{"compound": "CaGaGeH", "space_group": "P3m1", "system": "with the lattice vectors of CaAlGeH", "method": "TASK", "calculated band gap [eV]": 1.15}
{"compound": "PbGe8C", "space_group": "R3m", "method": "DFT (LDA)", "calculated band gap [eV]": 0.00}
{"compound": "CoGaB2O6", "space_group": "R-3", "system": "no spin", "method": "DFT-HSE06", "calculated band gap [eV]": 4.26}
{"compound": "Zr3MoW2Si3", "space_group": "Amm2", "method": "optB86b-vdW", "calculated band gap [eV]": 0.00}
{"compound": "YBi3O4Se2", "space_group": "Amm2", "system": "(001) plane strained biaxially by -0.5%", "method": "mTASK", "calculated band gap [eV]": 2.50}
{"compound": "Y5Cu4Ga", "space_group": "P4/mmm", "method": "DFT-r2SCAN", "calculated band gap [eV]": 0.00}
{"compound": "WNbMoAl", "space_group": "P4mm", "system": "with the lattice vectors of TiNbMoAl", "method": "DFT-HSE06", "calculated band gap [eV]": 0.00}
{"compound": "Ba3PuTe4", "space_group": "Cmmm", "method": "r2SCAN+rVV10", "calculated band gap [eV]": 0.00}
{"compound": "Ba2MoO5", "space_group": "Pna21", "method": "DFT-r2SCAN", "calculated band gap [eV]": 3.15}
{"compound": "Ta3Cd2", "space_group": "I4/mmm", "method": "SCAN", "calculated band gap [eV]": 0.00}
{"compound": "Hf2WAl2Ga", "space_group": "C2/m", "system": "sheared by +2.25% between the [001] and [010] axes", "method": "HISS+SOC", "calculated band gap [eV]": 0.00}
{"compound": "ordered InP0.6As0.4", "space_group": "C2", "method": "DFT-HSE06", "calculated band gap [eV]": 0.96, "observed": "InP0.6As0.4 (alloy, F-43m): band gap = 0.93 eV (film, 4 K, photoluminescence)"}